DFT results

We ran r2SCAN+rVV10 on Ga$_2$AgAsSe$_2$ (I$\bar{4}$m2) and found that its shear modulus is 23.2 GPa, its Young's modulus is 62.1 GPa, its Poisson ratio is 0.34, its density is 5.57 g/cm³, its hydrostatic bulk modulus is 64.4 GPa and its universal anisotropy index is 0.53.

When RhInF$_6$ (R$\bar{3}$) (300 K) is calculated with DFT-r2SCAN, the median free path (heat carriers) is 32 nm, the median speed (heat carriers) is 3.0 km/s and the median lifetime (heat carriers) is 10 ps.

When Ga$_2$Mg$_2$Te$_2$S$_3$ (P$\bar{3}$m1) is calculated with strained cells' levels (r2SCAN, without spin-orbit coupling), the holes' deformation potential is 2.7 eV.

We ran r2SCAN+D3(BJ)-ATM on La4PSe3 (I4/mmm) (+0.75% biaxial strain in the (001) plane) and found that its density of states within about 0.2 eV of the Fermi level is 0.495 states/eV per atom.

When AuPS$_4$ (P$\bar{1}$) is calculated with r2SCAN+rVV10, the highest phonon frequency is 619 cm-1, the highest longitudinal phonon frequency at gamma is 619 cm-1, the mean phonon frequency is 257 cm-1, the Debye temperature of the mean phonon frequency is 493 K, the widest phonon gap is 115 cm-1 and the zero point energy is 47.8 meV/atom.

We ran r2SCAN with HSE06 band edges on the a-ZrO$_2$/crystalline Ir$_3$Nb interface, interfacial oxygen 7 nm⁻² (remark: a learned potential made the glass; doubtful) and found that its hole barrier is 2.597 eV.

When antiperovskite Ca$_3$GeN is calculated with DFT-r2SCAN, the electrons per atom (filled shells, Ge 4s) is 1.7, the band centre from the Fermi level (filled shells, Ge 4s) is -7.24 eV, the electrons per atom (filled shells, Ge 4p) is 4.0, the band centre from the Fermi level (filled shells, Ge 4p) is -0.81 eV, the electrons per atom (filled shells, N 2p) is 4.9 and the band centre from the Fermi level (filled shells, N 2p) is -1.39 eV.

When ZnMg$_2$S$_3$ (Cc) is calculated with Boltzmann equation in r2SCAN, the ratio of the best direction's lattice thermal conductivity to the worst's at 300 K by the Boltzmann equation in r2SCAN is 1.20, the lattice thermal conductivity in its worst direction at 300 K by the Boltzmann equation in r2SCAN is 11.67 W/(m K), the mean width of the phonons, as a share of their frequency, at 300 K by the Boltzmann equation in r2SCAN is 0.87 % and the mean lattice thermal conductivity in r2SCAN at 300 K is 12.9 W/(m K).

When the (103) surface of PrRu2P2 (I4/mmm) (ending in Ru over P) is calculated with DFT-r2SCAN, the outer atoms move out from slab middle (Ru) is -0.20 Å.

We ran r2SCAN+rVV10 on CsNaHgS2 (Cmme) and found that its electron density of states mass is 0.51 m_e, its effective density of conduction states at 300 K is 9.2e+18 per cm³, its distance to the next conduction band is 0.25 eV, its hole mass is 1.8 m_e, its hole density of states mass is 3.8 m_e and its effective density of valence states at 300 K is 1.9e+20 per cm³.

When VGaMg$_2$N$_4$ (Pmn2$_1$) is calculated with DFT-r2SCAN, the spontaneous polarisation is 125 μC/cm², the switching barrier upper bound is 135 meV/atom, the polar well depth upper bound is 135 meV/atom, the ideal switching field upper bound is 29.7 MV/cm and the non-polar reference's energy above the crystal is 135 meV/atom.

When Ni$_4$LaCsP$_4$ (P4/nmm) is calculated with isotropic Eliashberg theory in r2SCAN, the superconducting temperature by isotropic Eliashberg theory in r2SCAN is 3.8 K.

When Ir$_4$Mg$_7$Y$_3$ (C2/m) is calculated with DFT-r2SCAN, the interband ε2 (0.5 eV) is 74, the interband ε2 (0.75 eV) is 58, the interband ε2 (1 eV) is 40, the interband ε2 (1.25 eV) is 32, the interband ε2 (1.5 eV) is 27 and the interband ε2 (2 eV) is 21.

We ran DFT-PBEsol on LiAgRuH6 (P-6m2) (remark: without LO-TO splitting) and found that its highest zone-center phonon is 2041 cm-1.

When FeMn (Pmmn) is calculated with DFT (LDA), the density of states within about 0.4 eV of the Fermi level is 1.178 states/eV per atom.

When CsGdC$_2$O$_6$ (P$\bar{1}$) is calculated with DFT-r2SCAN, the formation energy is -2.29 eV/atom.

We ran DFT-r2SCAN on Pt$_5$IrMg$_6$ (Cmmm) and found that its reflectance (450 nm) is 59 %, its reflectance (550 nm) is 64 %, its reflectance (633 nm) is 67 % and its reflectance (650 nm) is 68 %.

When UNa$_2$F$_6$ (P$\bar{3}$) is calculated with r2SCAN+U (remark: the magnetic order is undecided), the largest atomic moment is 1.68 μB, the magnetisation is 0.00 T and the lead of parallel spins over the best other order is 0.0 meV per magnetic atom.

When IrZrYO$_6$ (P$\bar{3}$1c) is calculated with DFT-r2SCAN, the nearest neighbours (Ir–O) is 1.97 Å, the nearest neighbours (Zr–O) is 2.10 Å and the nearest neighbours (Y–O) is 2.29 Å.

We ran DFT-r2SCAN on ZrMnRh4Zn2 (P4/mmm) and found that its nearest neighbours (Mn–Rh) is 2.62 Å, its nearest neighbours (Rh–Zn) is 2.62 Å and its nearest neighbours (Zr–Rh) is 2.69 Å.

When PtMgO$_3$ (Cmcm) is calculated with DFT-r2SCAN, the distance to the next valence band is 0.02 eV.

When the (10-11) surface of Tb (R-3m) is calculated with r2SCAN+rVV10, the surface energy is 1.20 J/m2.

When VW$_3$S$_6$Se$_2$ (P3m1) is calculated with DFT-r2SCAN, the calculated band gap is 0.00 eV.

We ran r2SCAN+U on SnCrYO$_6$ (Cc) and found that its magnetisation is 0.11 T.

We ran r2SCAN+rVV10 on Ag2AsCl5 (P1) and found that its calculated least direct gap is 2.16 eV.

We ran r2SCAN+rVV10 on ZnY$_4$Te$_3$ (Cmmm) and found that its shear modulus is 33.8 GPa, its Young's modulus is 85.8 GPa, its Poisson ratio is 0.27, its density is 5.92 g/cm³, its hydrostatic bulk modulus is 61.9 GPa and its universal anisotropy index is 1.7.

When InZnSr$_2$N (P2$_1$/m) is calculated with r2SCAN+rVV10, the calculated band gap is 0.00 eV.

When TaV4Mn5 (P4/mmm) is calculated with r2SCAN+SOC, the magnetic anisotropy constant is 1.88 MJ/m³ and the magnetic anisotropy energy is 0.18 meV per magnetic atom.

We ran HSE06+SOC on electrons in Sb2O2(SO4) (P21212) and found that its Seebeck coefficient at 900 K (doping 1e+18 per cm³) is -764 μV/K, its Seebeck coefficient at 900 K (doping 1e+19 per cm³) is -565 μV/K, its Seebeck coefficient at 900 K (doping 1e+20 per cm³) is -369 μV/K and its Seebeck coefficient at 900 K (doping 1e+21 per cm³) is -183 μV/K.

When PbGeAs$_2$ (I$\bar{4}$2d) (start: HSE06) is calculated with G0W0 from HSE06 with spin-orbit coupling, the margin of the class by G0W0 is 1.59 eV, the inversion energy by G0W0 (negative if inverted) is 1.59 eV and the lasting inversion energy by G0W0 is 1.59 eV.

When OsCu$_2$KBr$_8$ (P$\bar{1}$) is calculated with r2SCAN+rVV10, the electron density of states mass is 2.9 m_e, the effective density of conduction states at 300 K is 1.3e+20 per cm³, the distance to the next conduction band of its spin is 0.14 eV, the hole mass is 4.9 m_e, the hole density of states mass is 8.2 m_e and the effective density of valence states at 300 K is 5.9e+20 per cm³.

When chalcopyrite CdGeP$_2$ (+4.5% biaxial strain parallel to (001)) is calculated with DFT-HSE06, the calculated band gap is 1.32 eV. In the lab, unstrained CdGeP2 (I-42d) shows a band gap of 1.8 eV.